DFT results

[r2SCAN] Cu2Pd (C2/m), under uniaxial strain of +2.4% in the [100] direction: unit-cell parameter a = 8.218 Å, cell parameter along the b axis = 3.732 Å, c-axis lattice parameter = 5.212 Å, theoretical density = 10.13 g/cc, mean nearest-neighbour (NN) spacing = 2.575 Å, minimum first-shell coordination distance d_min of Cu = 2.563 Å
[HSE06] VMgO2 (C2/m), under uniaxial strain of -1% in the [100] direction: unit-cell parameter a = 5.047 Å, cell parameter along the b axis = 3.029 Å, c-axis lattice parameter = 5.281 Å, theoretical density = 4.668 g/cc, mean nearest-neighbour (NN) spacing = 2.080 Å, minimum first-shell coordination distance d_min of Mg = 2.057 Å
[r2SCAN] Mn2CaBaO5 (P4/mmm) (remark: not the ground state): unit-cell parameter a = 3.877 Å, c-axis lattice parameter = 7.543 Å, theoretical density = 5.380 g/cc, mean nearest-neighbour (NN) spacing = 2.103 Å, average distance d_avg from Mn to the 5 nearest atoms = 1.962 Å
[r2SCAN] Ti2Al2O7 (C2/c): unit-cell parameter a = 6.713 Å, cell parameter along the b axis = 7.957 Å, c-axis lattice parameter = 10.26 Å, theoretical density = 3.349 g/cc, mean nearest-neighbour (NN) spacing = 1.786 Å, conventional-cell β = 108.8 °
[r2SCAN] Sn4Cu3Ag9 (Pm), (010) biaxial strain, ε = -3%: unit-cell parameter a = 5.850 Å, cell parameter along the b axis = 4.809 Å, c-axis lattice parameter = 9.790 Å, theoretical density = 9.866 g/cc, mean nearest-neighbour (NN) spacing = 2.777 Å, minimum first-shell coordination distance d_min of Ag = 2.710 Å
[HSE06] MgLi2Br4 (Cmmm): unit-cell parameter a = 7.821 Å, cell parameter along the b axis = 11.04 Å, c-axis lattice parameter = 3.860 Å, theoretical density = 3.565 g/cc, mean nearest-neighbour (NN) spacing = 2.689 Å; vs experiment: a = 7.779, b = 11.043, c = 3.865 Å (318 K, neutron powder diffraction, on the paper's own axes)
[r2SCAN] AlBN2 (Pmc21), at 6 GPa: unit-cell parameter a = 2.802 Å, cell parameter along the b axis = 4.973 Å, c-axis lattice parameter = 4.523 Å, theoretical density = 3.468 g/cc, mean nearest-neighbour (NN) spacing = 1.648 Å, minimum first-shell coordination distance d_min of Al = 1.823 Å
[PBEsol] Pd3Co5 (I4/mmm): unit-cell parameter a = 5.179 Å, c-axis lattice parameter = 7.266 Å